When La4Rh3 on 3C-SiC(001) is calculated with r2SCAN with HSE06 band edges (remark: this method failed its lab check), the electron barrier is 0.65 eV and the hole barrier is 1.58 eV.
When K2NiF4-type Sr2TiO4 is calculated with G0W0 with the Bethe-Salpeter equation (from r2SCAN) (remark: estimated for the indirect exciton, with the direct one at 3.87 eV), the theoretical optical gap by G0W0 and the Bethe-Salpeter equation is 3.58 eV. In experiments on it, the band gap is 3.5 eV (powder, UV-Vis against BaSO4).
We ran HSE on interstitial Zn in alpha-Si3N4 [P31c] and found that its zero phonon line (electron capture at charge +2) is 3.42 eV, its relaxation energy (electron capture at charge +2) is 1.05 eV, its mean phonon energy (electron capture at charge +2) is 65 meV, its lower bound on the Huang Rhys factor (electron capture at charge +2) is 16.1, its classical barrier to nonradiative capture (electron capture at charge +2) is 1.33 eV and its emission peak if radiative (electron capture at charge +2) is 2.37 eV.
When calcite-type AlBO3 [R-3c, no. 167] is calculated with r²SCAN, the magnetic moment is 0.00 μB/atom.
When PrBr3 [P6_3/m, no. 176] is calculated with r2SCAN+rVV10 (remark: 4f levels left out), the energy above hull is 0.0 meV/atom and the density is 5.22 g/cm³. Experiment gives PrBr3 (P63/m) a density of 5.26 g/cm³.
We ran r²SCAN on 6H-ZnS (21-30) (terminated by half a plane of ZnS, with ZnS beneath) and found that its filled surface states above valence top is 0.19 eV and its tensile surface stress averaged over directions is 0.1 N/m.
When K2SnSbH [P2_1/m, no. 11] is calculated with r2SCAN+rVV10, the field gradient Vzz (Sn) is -16.3 ×10²¹ V/m², the field gradient's asymmetry (Sn) is 0.09, the field gradient Vzz (Sb) is -33.4 ×10²¹ V/m², the field gradient's asymmetry (Sb) is 0.40, the quadrupole coupling size (Sb) is 439 MHz and the highest NQR line (Sb) is 128 MHz.
We ran r²SCAN on a random solid solution of LaGdO3 [Ia-3, no. 206] and found that its formation energy is -3.69 eV/atom.
When europium incorporated on the copper sublattice in Cu2AlBSe4 [I-4, no. 82] (Wyckoff site 2c, atomic coordinates 0, 0.5, 0.25) is calculated with r2SCAN with HSE06 band edges (remark: further charges may be stable), the unpaired electrons (charge +1) is 7 and the unpaired electrons (charge 0) is 8.
When Zn4OF6 [P6_3mc, no. 186] is calculated with r2SCAN shifted to the HSE06 gap, the onset of direct absorption at 1 per μm is 4.49 eV, the theoretical onset above band gap is 0.06 eV, the onset of direct absorption at 10 per μm is 6.75 eV, the direct absorption at 589 nm is 0.00 per μm and the efficiency of an ideal solar cell 0.5 μm thick by direct absorption is 0.0 %.
We ran r2SCAN+rVV10 on Sb2Se2S [R3m, no. 160] and found that its theoretical band gap is 0.52 eV. In experiments on Sb2Se2S (alloy, Pnma), the band gap is 1.25 eV (nanostructure, optical absorption).
We ran r2SCAN+rVV10 with HSE06 band edges on 1L WSSe (Se side down)/Fe(100) (remark: this method failed a lab check: a barrier's change between two contacts, against spectra) and found that its electron barrier is 0.643 eV and its hole barrier is 1.29 eV.
We ran GGA-PBEsol on Nb5WCo4 [P4/mmm, no. 123] (-0.75% [001] uniaxial strain) and found that its density of states within about 0.2 eV of the Fermi level is 1.089 states/eV per atom, its energy relative to the unstrained cell is 0.579 meV/atom and its uniaxial stress, positive in tension is -1.861 GPa.
We ran r2SCAN+rVV10 on Cu3TaTe3S [R3m, no. 160] and found that its volume is 24.4 Å³/atom.
When Cu3NiCl8 [C2/m, no. 12] is calculated with r2SCAN+U+rVV10, the electron mass within layers is 2.2 m_e, the electron density of states mass is 8.6 m_e, the effective density of conduction states at 300 K is 6.3e+20 per cm³, the distance to the next conduction band of its spin is 0.00 eV, the hole mass is 1.9 m_e and the hole mass within layers is 1.3 m_e.
We ran r2SCAN shifted to the HSE06 gap on Li4RaAs2 [R-3m, no. 166] and found that its refractive index at long wavelengths is 2.78, its electronic permittivity is 7.75, its refractive index at 589 nm is 3.43, its birefringence at long wavelengths is 0.225, its birefringence at 589 nm is 0.355 and its onset of direct absorption at 1 per μm is 1.75 eV.
We ran r2SCAN+U on Ca2MnO3 [I4/mmm, no. 139] and found that its bulk over shear modulus is 1.58, its longitudinal sound speed is 7.65 km/s, its transverse sound speed is 4.48 km/s, its mean sound speed is 4.97 km/s, its Debye temperature is 632 K and its minimum lattice thermal conductivity is 1.7 W/(m K).
We ran r2SCAN+rVV10 with HSE06 band edges on nitrogen incorporated on the oxygen sublattice in o'-P2O5 [Pnma, no. 62] (Wyckoff site 4c, atomic coordinates 0.23, 0.25, 0.01) (remark: further charges may be stable) and found that its transition level above valence band (0/-1) is 2.30 eV and its transition level below conduction band (0/-1) is 5.13 eV.
We ran r2SCAN+rVV10 on PbSe3 [P2_1/m, no. 11] and found that its shear modulus is 11.4 GPa, its Young's modulus is 28.6 GPa, its Poisson ratio is 0.26, its density is 6.25 g/cm³, its hydrostatic bulk modulus is 18.2 GPa and its universal anisotropy index is 3.9.
When Mg2La2Ag2Si3Ge [C2, no. 5] is calculated with PET-MAD-S 1.6 (machine-learned potential), the lowest optical phonon at the zone centre (negative if imaginary) is 74.87 cm⁻¹.
When SnO2 (001) [Pbcn, no. 60] (O-terminated, with Sn, O, O, Sn, O, O and Sn beneath, from the bulk band edges) is calculated with HSE, the surface electron affinity is 6.03 eV. As measured, SnO2 (phase not stated) has a surface electron affinity of 4.3 eV (conduction band minimum relative to vacuum).
We ran r2SCAN+rVV10 on C6H8Br2Cl4N4Pd [C2/c, no. 15] and found that its mean Bader basin volume (Pd) is 22.2 Å³, its mean Bader basin volume (C) is 9.4 Å³, its mean Bader basin volume (N) is 13.9 Å³, its mean Bader basin volume (H) is 4.0 Å³, its mean Bader basin volume (Br) is 35.8 Å³ and its mean Bader basin volume (Cl) is 31.1 Å³.
When Ce2GeAt2 [P-3m1, no. 164] is calculated with HSE, the theoretical band gap is 0.67 eV.
We ran r²SCAN on the cadmium 3d core state in Cd4TeSe3 [P-43m, no. 215] (reference: cadmium, in space group 194) and found that its binding energy from the valence band top is 404.37 eV, its binding energy shift is -0.83 eV, its initial state part of the shift is -1.77 eV and its screening part of the shift is 0.94 eV.